Computed values

Crystal, Space group, Case, observed, Theory, Result
Ta3WSe4S4, "R3m, rhombohedral", -, -, r2SCAN+rVV10, formation energy -0.98 eV atom⁻¹
L11 PtCu, -, (0001) plane strained biaxially by +2%, "unstrained PtCu (L1_1 (rhombohedral, ordered), R-3m): a = 2.7, c = 12.9 Å; unstrained PtCu (hongshiite, R-3m): density 15.75 g/cm³", GGA-PBEsol, a-axis length 2.759 Å; cell length c 12.48 Å; mass density 15.66 g/cm3; mean NN distance 2.620 Å; shortest Cu–X distance (X in the first shell) 2.620 Å; largest Cu–ligand distance in the first coordination shell 2.759 Å
LaMg2Ag, F-43m, -, -, r²SCAN, mass density 5.00 g/cm3; atomisation energy per atom 2.75 eV atom⁻¹; DOS(EF) 0.43 per eV per atom
Si2I3Br2, P-1, -, -, r2SCAN+D4, formation energy -0.37 eV atom⁻¹
demicheleite-(Cl) (BiSCl), Pnma, -, band gap 1.9 eV (powder), HSE, calculated minimum direct band gap 2.64 eV
La3YAs4, "Pm-3m, cubic", -, -, GGA-PBEsol, Hill shear modulus 43.76 GPa; isotropic Young's modulus in the Voigt–Reuss–Hill (VRH) scheme 109.4 GPa; highest Γ-point phonon frequency of the simulation cell 169.8 cm-1; ΔH_mix relative to YAs (Fm-3m) and LaAs (Fm-3m) 30.21 meV per atom; Poisson's ratio (Hill) 0.250; aggregate compressional wave velocity VP 4.639 km s⁻¹
CdSb2S3Br2, "P21/m, monoclinic", -, -, "r2SCAN+D4, averaged at 300 K", ⟨mh*⟩ 1.53 mₑ
BiI3, "P-31m, trigonal", -, "BiI3 (rhombohedral, R-3): band gap 1.78 eV (indirect)", DD-r2SCANH with spin-orbit coupling, calculated band gap 1.90 eV